formula	space group	system	theory	remark	result	experiment
Ba2Cd(BO3)2	C2/m	600 K	r2SCAN	-	lattice contribution to the thermal conductivity 1.3 W/mK; isotopically pure lattice thermal conductivity 1.4 W/mK; κ_ph with boundary scattering for 100 nm grains 1.2 W/mK; phononic thermal diffusivity 0.50 mm²/s; volumetric specific heat at constant volume 2.67 MJ/(m³ K); anharmonic phonon linewidth as a percentage of phonon frequency (weighted by heat capacity) 7.5	-
intermetallic Ni8Ga	I4/mmm	-	r2SCAN	-	bulk resistivity times mean free path along the axis where the product is largest 7.47 ×10⁻¹⁶ Ω m²; transport spin polarisation 48 %	-
thorium americium oxide Th2AmO6	P-3m1	-	r2SCAN	-	average Bader charge of Th 2.77 e; average Bader charge of Am 2.41 e; average Bader charge of O -1.33 e	-
barium lead tin oxide BaPbSnO4	Cmcm	-	HSE06	-	D_calc 7.967 g/cm3; average nearest-neighbor distance ⟨d_NN⟩ 2.187 Å; lattice parameter a 5.807 Å; lattice parameter b 13.02 Å; lattice parameter c 5.815 Å; average nearest-neighbor distance at the 9-coordinate Pb site 2.822 Å	-
intermetallic LiNbRhIn	F-43m	-	r2SCAN	-	calculated band gap 0.72 eV	-
ScWN3	P21/m	-	r2SCAN	-	vibrational contribution to the free energy at 50 K 77 meV/atom; vibrational contribution to the free energy at 100 K 76 meV/atom; vibrational contribution to the free energy at 200 K 68 meV/atom; vibrational contribution to the free energy at 298 K 53 meV/atom; vibrational contribution to the free energy at 600 K -26 meV/atom; vibrational contribution to the free energy at 1000 K -184 meV/atom	-
lanthanum ruthenium germanide La2RuGe3	Fmmm	-	r2SCAN	-	imaginary part of the dielectric constant due to interband transitions at 3 eV 14; imaginary part of the dielectric constant due to interband transitions at 5 eV 9.5	-
L12 ZrPt3	Pm-3m	holes	r2SCAN+SOC	The undoped crystal's own electrons and holes change the coefficient by 10 μV/K or more up to 10²⁰ per cm³ at 300 K, up to 10²⁰ at 600 K and up to 10²⁰ at 900 K, and the second set's often at heavier doping and lower temperature too. Those values, of which some even have their sign reversed, hang on the overlap, and on giving electrons and holes the same relaxation time. HSE06 gives these bands no gap	thermopower at 600 K for a doping level of 1e+18 cm⁻³ -20 μV K⁻¹; thermopower at 600 K for a doping level of 1e+19 cm⁻³ -20 μV K⁻¹; thermopower at 600 K for a doping level of 1e+20 cm⁻³ -17 μV K⁻¹; thermopower at 600 K for a doping level of 1e+21 cm⁻³ 5 μV K⁻¹	-
C12H8CdN8	C2/c	-	r2SCAN+rVV10 shifted to the HSE06 gap	-	direct absorption onset at α = 1 μm⁻¹ 3.34 eV; calculated absorption edge offset above E_g 0.03 eV; direct absorption onset at α = 10 μm⁻¹ 3.89 eV; absorption coefficient at 589 nm from direct transitions 0.00 per μm; ideal solar cell efficiency for a 0.5 μm thick absorber with direct absorption only 1.5 %	-
cobalt manganese niobium oxide CoMn2NbO6	P1	-	optB86b-vdW	-	maximum atom-resolved spin moment 3.831 Bohr magnetons	-
IrSi	P21/c	-	r2SCAN+SOC	-	cell volume per atom 13.8 Å3/atom	IrSi (Pnma): volume 13.99 Å³/atom (diffraction)
h-boron nitride	-	H_i	HSE06	shallow levels aren't counted	highest thermodynamically stable charge state 1 e; minimum stable defect charge q -1 e	-